Q: What does HSE give for BeCdO2 (#122) (at 6 GPa)?
A: The calculated energy gap is 3.02 eV.

Q: What does r²SCAN with HSE06 band edges give for the point defect Pm_Y in Y2(CO3)3 (diyttrium tricarbonate) (#199) (in the growth that favours it most)?
A: The formation energy at the VBM for charge state 0 is 0.02 eV.

Task: estimate the r²SCAN+U result for Mg2Ni9O13 (#12).
Answer: magnetic moment per atom 0.42 μB/atom

Q: What does r²SCAN give for Au2SiS3 (#36)?
A: The hole eff. mass (directional harmonic avg.) is 0.691 m₀.

Task: estimate the vdW-DF3-opt2 result for rhombohedral tetracesium lead hexabromide (remark: without LO-TO splitting).
Answer: highest Γ-point phonon frequency 122 1/cm
As measured, Cs4PbBr6 (R-3c) has a highest zone-centre phonon of 126 cm⁻¹ (film, Raman spectroscopy).

Q: What does r²SCAN give for ZrNbNiP (P21/m)?
A: The zirconium 4d density of states at the Fermi energy per eV per zirconium atom is 0.82, the niobium 4d density of states at the Fermi energy per eV per niobium atom is 1.19, the nickel 3d density of states at the Fermi energy per eV per nickel atom is 0.77 and the phosphorus 3p density of states at the Fermi energy per eV per phosphorus atom is 0.10.

Q: What does r²SCAN give for Y4Co3Cu (#25)?
A: The C44 is 28.7 GPa, the C55 is 27.8 GPa and the C66 is 30.4 GPa.

Task: estimate the r²SCAN result for La5RuGa2 (#55).
Answer: zz component of the Ru electric-field-gradient tensor in its principal axis system 12.2 ×10²¹ V/m², η_Q(Ru) 0.93, Ru quadrupolar coupling constant C_Q (absolute value) 136 MHz, Ru NQR frequency ν_NQR (highest line) 36.4 MHz, zz component of the Ga electric-field-gradient tensor in its principal axis system 2.21 ×10²¹ V/m² and η_Q(Ga) 1

Q: What does r²SCAN give for VPN3 (Amm2)?
A: The intraband plasma frequency is 1.43 eV, the v_F,rms is 2.66 ×10⁵ m/s, the ρ_0λ product is 65.8 ×10⁻¹⁶ Ω m², the plasma frequency along the direction where it is lowest is 0.55 eV, the max. plasma freq. is 2.08 eV and the ρλ along the most favorable axis is 33.2 ×10⁻¹⁶ Ω m².

Task: estimate the r²SCAN result for Zr2(AsO4)2(SO4) (#9) (remark: signs depend on the cell's orientation).
Answer: r11^el 0.13 pm/V, r31^el 0.07 pm/V, r53^el 0.06 pm/V, r13^el 0.12 pm/V, r62^el -0.02 pm/V and r42^el -0.03 pm/V

Q: What does r²SCAN give for BaLa2O4 (#227)?
A: The formation energy per atom is -3.41 eV per atom.

Task: estimate the BLYP result for Mg5ZnSe3Te3 (#156) (+1.5% biaxial strain in the (11-20) plane, other dimensions held).
Answer: hole eff. mass (directional harmonic avg.) 0.371 m₀, elastic strain energy 3.785 meV/atom and mean biaxial stress (tension positive) 1.213 GPa

Task: estimate the r²SCAN+U result for FeHf(SO4)3 (Cc) (remark: has imaginary modes; without LO-TO splitting).
Answer: highest Γ-point phonon frequency 1359 1/cm

Task: estimate the DD-r²SCANH with spin-orbit coupling result for BaV2O5(SeO3) (#62) (on the r2SCAN structure).
Answer: calculated energy gap 4.08 eV
Measurements on it find a band gap of 2.13 eV (powder, UV-vis diffuse reflectance).

Q: What does r²SCAN give for Ba4AlSi3 (Amm2)?
A: The magnetic moment per atom is 0.00 μB/atom.

Q: What does r²SCAN give for CaLaPd2Pt6B2 (#191)?
A: The unscreened intraband plasma energy is 3.67 eV, the lowest of the three principal unscreened plasma energies is 3.11 eV, the lowest plasmon energy is 20.80 eV, the −ε_1/ε_2 at 633 nm is 0.07, the solar absorptance of an opaque sample is 40 % and the T_lum (film thickness 10 nm) is 22 %.